DFT results

compound, space group, functional, atomic volume [Å^3/atom], experiment
YTi₂BiO₆, "I4mm, #107", PET-OMat-S (machine-learned potential), 16, -
ordered Ta₀.₂₅Nb₀.₇₅CoSi, "P4̄3m, #215", HSE, 14, -
Nb5RuGe2, P-4m2, HSE, 16, -
Hf₃Se, "Cmcm, #63", PET-OMat-S (machine-learned potential), 20, -
LaNi₂Ge₂, "I4/mmm, #139", r²SCAN, 17, -
Zr₇Mo₅C₁₂, "P6̄2m, #189", r²SCAN, 12, -
Mg₄Au₃Sb, "I4/mmm, #139", r²SCAN, 19, -
Rb₂K₃TeO₆, "C2/m, #12", r²SCAN, 19, -
wurtzite BP, "P6₃mc, #186", DFT-LDA, 11, BP (F-43m): volume 11.68 Å³/atom (diffraction)
BaAl₂Si₂, "P3̄m1, #164", r²SCAN, 24, "BaAl2Si2 (Pnma): volume 23.16 Å³/atom (298 K, diffraction)"
CsNpVBr₆, "P312, #149", r2SCAN+U, 41, -
TlCuTeSe₃, "Cmcm, #63", r2SCAN+rVV10, 24, -